First-principles data

NiAs-type BaO in P63/mmc | DFT (PBEsol) | lowest zone-center optical phonon frequency (negative if imaginary): 81.78 cm-1 | κl,avg (300 K): 4.200 W/(m K) | basal-plane (⊥ c) lattice thermal conductivity at T = 300 K: 3.899 W/(m K) | lattice thermal conductivity parallel to c (300 K): 4.802 W/(m K) | κl,avg (300 K, no isotope scattering): 4.209 W/(m K) [experimental value: BaO (Fm-3m): thermal conductivity = 2.3 W/(m K) (300 K), thermal conductivity = 3 W/(m K) (300 K, experimental value quoted from Landolt-Börnstein)]
Hg3PuSe2Cl6 in C2/m | r2SCAN+rVV10 | theoretical bandgap: 1.03 eV
Zr5Sb3O in P63/mcm | r2SCAN meta-GGA | L* value: 76 | colour parameter a*: 6 | b* (CIELAB color): 6 | CIELAB chroma: 8
La5O4(SeO3)2Br3 in C2/m | r2SCAN meta-GGA | La 5d electron count per atom (filled states): 1.1 | occupied La 5d band center relative to the valence band maximum: -2.08 eV | La 4f electron count per atom (filled states): 0.2 | occupied La 4f band center relative to the valence band maximum: -1.21 eV | Se 4p electron count per atom (filled states): 2.1 | occupied Se 4p band center relative to the valence band maximum: -5.20 eV